Computed values

Within r²SCAN, ScRhAuZn (I-4m2) is found to have a formation energy of -0.71 eV per atom.

Within r²SCAN, scandium vanadate (P2/c) is found to have a mean electron effective mass of 4.10 electron masses.

HgGa4As4Se (R3m) was studied in HSE06 + spin-orbit coupling, where its undoped conductivity over relaxation time (a, 600 K) equals 0.00040 ×10¹⁸ per Ω m s, its undoped conductivity over relaxation time (a, 900 K) equals 0.014 ×10¹⁸ per Ω m s, its undoped conductivity over relaxation time (c, 600 K) equals 0.00037 ×10¹⁸ per Ω m s and its undoped conductivity over relaxation time (c, 900 K) equals 0.013 ×10¹⁸ per Ω m s.

CaYIr4 (F-43m) was studied in r²SCAN, where its states at the Fermi level equals 0.89 per eV per atom.

AgNpCl6 (R-3) was studied in r2SCAN+rVV10 shifted to the HSE06 gap, where its refractive index at long wavelengths equals 2.27, its electronic permittivity equals 5.17, its refractive index at 589 nm equals 2.29, its birefringence at long wavelengths equals 0.029, its birefringence at 589 nm equals 0.272 and its onset of direct absorption at 1 per μm equals 1.66 eV.

Within r2SCAN+rVV10, Y3Te2Se (I4/mmm) is found to have a permittivity at 633 nm (ε1) of -4.3 and a permittivity at 633 nm (ε2) of 4.6.

Within GGA-PBEsol, neutral Ga on the Zr site in Zr4ZnGa (I422) (pure-element reservoirs, 24-atom supercell) is found to have a formation energy of 0.39 eV.

In the lab, Cl (Cmce) at ambient pressure shows a volume of 28.86 Å³/atom (113 K, diffraction). Cl (Cmce) (at 2 GPa) was studied in PET-OMAD-S+D3(BJ) (machine-learned potential), where its volume equals 21.2 Å³ per atom.